Task: estimate the r2SCAN+rVV10 result for Zn2PAt (I-42d).
Answer: m* of holes parallel to the (001) plane 0.52 m0 and c-axis hole effective mass 0.64 m0

Q: What does DFT (r2SCAN) give for Y3AgZn2 (P4/mmm)?
A: The formation energy is -0.37 eV/atom.

Q: What does DFT (r2SCAN) give for LaTa7O19 (P-6c2)?
A: The static dielectric constant ε0 is 39.0.

Task: estimate the r2SCAN+U and HSE06 result for Li2Fe(SO4)2 (P2_1/c).
Answer: optical dielectric constant 2.45, ionic dielectric constant ε_ion 3.32, n 1.57, birefringence δ 0.016, reflectivity below the band gap 0.049 and clamped-ion polarisability 11.9 Å³ per formula unit

Task: estimate the r2SCAN+rVV10 result for Ir(110) on top of SrSn(010), lattice match 2.
Answer: work of separation (WoS) 2.63 J m⁻², shortest film–substrate distance 2.71 angstrom and CPD 2.97 eV

Task: estimate the r2SCAN+rVV10 result for ZrNbO4F (P2221).
Answer: splitting between the lowest and next conduction bands at the conduction band minimum 0.13 eV, minimum splitting between the top two valence bands near the VBM 0.00 eV, mh* along the lightest direction 1.40 m0, highest hole effective mass in any crystal direction 6.56 m0, energy separation between the VBM and the opposite-spin valence band edge 0.00 eV and separation ΔE between the top valence band and the next lower band at the hole band edge 0.06 eV

Q: What does r2SCAN+rVV10 give for the zircon-type HfSiO4(100)/Nb(110) interface (remark: this method failed its lab check)?
A: The interfacial cleavage energy is 1.66 J m⁻², the work of adhesion Wad (at most 2γ_metal) is 1.66 J m⁻² and the Young contact angle θY is 109 deg.

Q: What does r2SCAN+rVV10 give for Ca6IrSb2 (P-62m)?
A: The volume per atom is 28.8 Å³ per atom.

Q: What does DFT (r2SCAN) give for Ca3YAlSb4 (Pnma) (NM calculation)?
A: The formation energy is -1.06 eV/atom.

Task: estimate the optPBE-vdW result for Nb4W2CoNi (R-3m) (ε_biax = +1% in the (0001) plane).
Answer: density of states within about 0.2 eV of the Fermi energy 0.897 states/eV per atom, degree of spin polarisation around EF 17.19 % and largest on-site spin moment 1.035 μB

Task: estimate the r2SCAN+U result for LiMoO2 (R-3m) (evaluated at temperature T = 600 K).
Answer: lattice thermal conductivity 3.4 W m⁻¹ K⁻¹, lattice thermal conductivity without isotope scattering 3.4 W m⁻¹ K⁻¹, κL at 100 nm grain size 3.1 W m⁻¹ K⁻¹, lattice component of thermal diffusivity 0.90 mm²/s, volumetric specific heat at constant volume 3.82 MJ/(m³ K) and heat-capacity-weighted relative anharmonic linewidth (% of phonon frequency) 7.9

Task: estimate the DFT (r2SCAN) result for CaCu6Ga4 (P-6m2).
Answer: 450 nm reflectance 55 %, 550 nm reflectance 69 %, 633 nm reflectance 73 % and 650 nm reflectance 73 %

Task: estimate the r2SCANh result for LiGaAl3P3Se2 (Cmc2_1).
Answer: volume per atom 21.4 Å³ per atom

Task: estimate the r2SCAN+rVV10 shifted to the HSE06 gap result for KInBrCl (P4mm).
Answer: ordinary index no at 589 nm (E ⊥ c) 2.52 and c-axis refractive index at 589 nm 2.11

Task: estimate the hybrid DFT (HSE06) result for C on O's site next to Ga on Si's site in alpha-quartz SiO2 (P3221) (remark: C_O–Ga_Si(-3) may not be converged; C_O–Ga_Si can rearrange into a lower defect; shallow levels aren't counted).
Answer: most negative thermodynamically stable charge state -3 e

Task: estimate the DFT (r2SCAN) result for Sc4Rh2PdGa (R-3m).
Answer: average Bader charge of Sc 1.56 e, average Bader charge of Rh -1.81 e, average Bader charge of Pd -1.50 e and average Bader charge of Ga -1.13 e

Q: What does DD-RSH-CAM give for a F dopant on an O site in beta-Li3PO4 (2a (0, 0.82, 0.83))?
A: The transition level (+/-) above Ev is 7.25 eV and the transition level (+/-) below Ec is 3.68 eV.

Task: estimate the DFT-LDA result for Zr2PtSi2 (P4/mbm).
Answer: density of states within about 0.2 eV of the Fermi energy 0.488 states/eV per atom

Q: What does r2SCAN+rVV10 with HSE06 band edges give for a film of CoSi2(110) on orthorhombic BaTiO3(100) (remark: this method failed a lab check: a barrier's change between two metals on one substrate)?
A: The φBn is 0.34 eV and the φBp is 3.17 eV.

Q: What does PBEsol+DMFT at 600 K with U = 3.1 eV and J = 0 eV give for Sr4Nb3O10 (I4/mmm) (u: 3.1, j: 0.0, double counting: following, bands: pbesol, kelvin: 600)?
A: The magnetic-ion contribution to the states at the poorer edge of the DMFT gap (0 if there is no gap or a wide band sets it) is 0.00 %.

Q: What does DFT (r2SCAN) give for MgTaB4 (Immm)?
A: The imaginary part of the interband dielectric function at 0.5 eV is 5.1, the imaginary part of the interband dielectric function at 0.75 eV is 5.6, the imaginary part of the interband dielectric function at 1 eV is 8.8, the imaginary part of the interband dielectric function at 1.25 eV is 13, the imaginary part of the interband dielectric function at 1.5 eV is 17 and the imaginary part of the interband dielectric function at 2 eV is 16.

Task: estimate the DFT (r2SCAN) result for HgVTeO6 (C2/c).
Answer: average spin moment per V atom including induced moments 1 μB

Task: estimate the optB88-vdW result for LaNi (Cmcm).
Answer: a 3.840 angstrom, unit-cell parameter b 10.831 angstrom and unit cell dimension c 4.367 angstrom
Experiment gives it a = 3.907, b = 10.81, c = 4.396 Å (on the paper's own axes).

Task: estimate the PET-OMat-S (machine-learned potential) result for Ti2NbSb (Ama2).
Answer: volume per atom 18.1 Å³ per atom